Simulation summary

With r²SCAN, we obtain for tetragonal Ba₂SrN₃H₃ (space group I4mm) a volume of 16.4 Å³ per atom.

With GGA-PBEsol, we obtain for the (11-20) surface of In2NP (space group P3m1) (3.8 Å film) a mean distance to the nearest neighbour of 2.152 Å, a distance between the film's outermost nuclei of 3.022 Å and a shortest distance between two atoms of 2.044 Å.

With SevenNet-0+D3(BJ) (machine-learned potential), we obtain for a two-dimensional (2D) nanosheet of tetragonal MgSn₃O₄ (space group I4mm) (2 layers) a cleavage energy of 0.40 J/m².

With r2SCAN+rVV10, we obtain for the neutral point defect In_P (site 2 of 2) in monoclinic In₃Ga₃P₂Sb₄ (space group P2) (24-atom cell, from the pure elements) (remark: doubtful: it includes the strain energy of another functional's geometry) a defect formation energy of 1.01 eV.

Calculations on BaFe2OSe2 (space group Pmmn) with r2SCAN linear response, Monte Carlo yield a Néel temperature by linear response of 300 K.

With r²SCAN, we obtain for tetragonal BaMgSn (space group P4/nmm) a volume of 33.2 Å³ per atom.

With GGA-PBEsol, we obtain for cubic MgCNi₃ (space group Pm3̄m) (at 3 GPa) a lattice constant a of 3.753 Å, a density of 6.671 g/cm³, a mean distance to the nearest neighbour of 2.032 Å, a shortest distance from Mg to its first shell of neighbours of 2.654 Å, a longest distance from Mg to its first shell of neighbours of 2.654 Å and a change in volume of -1.489 %. When MgCNi3 (Pm-3m) at ambient pressure is measured, a = 3.812 Å (powder).

Calculations on cubic Mn₃CuZn₄ (space group Im3̄m) (-1% biaxial strain in the (111) plane) with GGA-PBE yield a density of states within about 0.4 eV of the Fermi level of 0.519 states/eV per atom, a largest spin moment on one atom of 3.209 μB and an energy relative to the unstrained cell of 3.053 meV/atom.

With GW (G₀W₀@PBE), we obtain for cubic SiC₇ (space group P4̄3m) (+2% biaxial strain in the (001) plane) a computed band gap of 3.27 eV.

With r2SCAN+rVV10, we obtain for HgCdS2 (space group Ibam) a lowest optical vibration at Γ of 45 cm⁻¹ and a highest vibration at Γ, with the longitudinal shift of 371 cm⁻¹.

With PBEsol with the coupling to phonons, we obtain for tetragonal LaRh₂Si₂N (space group I4/mmm) a Sommerfeld coefficient γ of 7.93 mJ/(mol K²).

With GGA-PBEsol, we obtain for cubic CaH₂ (calcium hydride) (space group Fm3̄m) a density of 1.808 g/cm³, a mean distance to the nearest neighbour of 2.324 Å, a lattice constant a of 5.368 Å and a mean distance from the H site to its 4 nearest neighbours of 2.324 Å. Experiment gives CaH2 (orthorhombic, Pnma) a density of 1.9 g/cm³ (calculated from unit cell).